When Te on Zn's site in Zn2TeSe (Cm) (site 2a at 0.24 0 0.75) is calculated with DD-RSH-CAM, the double donor level (+1/+2) above E_v is 0.37 eV, the double donor level (+1/+2) below E_c is 2.22 eV, the donor level (0/+1) above E_v is 0.91 eV, the donor level (0/+1) below E_c is 1.68 eV, the acceptor level (−1/0) above E_v is 1.80 eV and the acceptor level (−1/0) below E_c is 0.79 eV.

We ran Meep, on r2SCAN+rVV10 with the gap of HSE06 on the cesium dysprosium cadmium telluride CsDyCdTe3 (Cmcm, orthorhombic) and found that its ER of the wire-grid polarizer (WGP) at 193 nm is 23.0 dB and its optical transmission through the wire-grid polarizer (WGP) at 193 nm is 29 %.

We ran r2SCAN on W2MoSe2S4 (P-6m2, hexagonal) and found that its powder SHG coefficient is 14.1 pm/V, its largest nonlinear optical coefficient d with fundamental and second harmonic polarised in the same direction is 20.4 pm/V and its Miller δ is 0.014 pm/V.

We ran r2SCAN on PbAlO(BO3) (Pbcn, orthorhombic) and found that its effective mass of electrons is 0.69 m_0.

When CsGaGeBrCl5 (P1, triclinic) is calculated with PBEsol, the computed minimum vertical band gap is 2.906 eV.

We ran r2SCAN on CaMgPN3 (Cm, monoclinic) (2/2 SL) and found that its density is 3.091 g/cm^3, its mean distance to the closest neighbouring atom is 1.833 Å, its a is 5.976 Å, its b lattice parameter is 10.34 Å, its unit cell dimension c is 9.551 Å and its lattice angle β of the conventional cell is 90.29 degrees.

We ran r2SCAN on Pm(SeO3)F (P21/m, monoclinic) (remark: 4f levels left out) and found that its E_above_hull is 37 meV atom⁻¹ and its density is 4.44 g/cm^3.

Experiment gives CaSnN2 (R-3m) a band gap of 2.3 eV (UV-vis diffuse reflectance). We ran HSE06 on the calcium tin nitride CaSnN2 (R-3m, rhombohedral) and found that its computed band-gap energy is 2.77 eV.

When the rubidium potassium mercury oxide Rb4K2Hg2O (C2/m, monoclinic) is calculated with r2SCAN, the K–O nearest-neighbor distance is 2.57 Å, the Rb–O nearest-neighbor distance is 2.76 Å and the shortest Hg–Hg bond length is 2.94 Å.

We ran r2SCAN on the calcium tungsten oxide Ca2WO5 (C2, monoclinic) and found that its a is 10.57 Å, its b lattice parameter is 4.235 Å, its unit cell dimension c is 6.498 Å, its density is 4.752 g/cm^3, its mean distance to the closest neighbouring atom is 1.959 Å and its lattice angle β of the conventional cell is 124.3 degrees.

When Ca8Rh2Ga (Cm) is calculated with r2SCAN, the electric field gradient V_zz at Rh is -2.78 ×10²¹ V/m², the asymmetry parameter of the electric field gradient at Rh is 0.26, the electric field gradient V_zz at Ga is 1.19 ×10²¹ V/m², the asymmetry parameter of the electric field gradient at Ga is 0.99, the absolute value of eQV_zz/h at the gallium nucleus is 4.93 MHz and the Ga NQR frequency ν_NQR (highest line) is 2.84 MHz.

We ran r2SCAN+rVV10 with HSE06 band edges on a V_H center in C9H10N4S2 (P-1, triclinic) (Wyckoff 2i, x = 0.13, y = 0.06, z = 0.0, at equilibrium with the decomposition phases) (remark: further charges may be stable) and found that its defect formation energy ΔH_D,q (q = 0, E_F = E_V) is 1.13 eV and its defect formation energy ΔH_D,q (q = -1, E_F = E_V) is 4.09 eV.

When Ge on Al's site next to Y on Al's site in wurtzite AlN (P63mc) is calculated with HSE06 (remark: the host may rearrange around Ge_Al–Y_Al(-1); the host may rearrange around Ge_Al–Y_Al(-2); some electrons of Ge_Al–Y_Al(-2) may be the host's own; a lower state of Ge_Al–Y_Al(-2) may be missing), the double acceptor level (−2/−1) above E_v is 5.56 eV and the double acceptor level (−2/−1) below E_c is 0.04 eV.

When DyAl2Si2 (P-3m1) is calculated with r2SCAN, the product of resistivity and electron mean free path along the least favourable axis is 103 ×10⁻¹⁶ Ω m².

When gammaII-Li2FeSiO4 is calculated with r2SCAN+U, the E_form is -2.49 eV per atom.

We ran r2SCAN on Fe2Si (P-3m1) (remark: without LO-TO splitting) and found that its top zone-centre optical mode is 380 cm-1.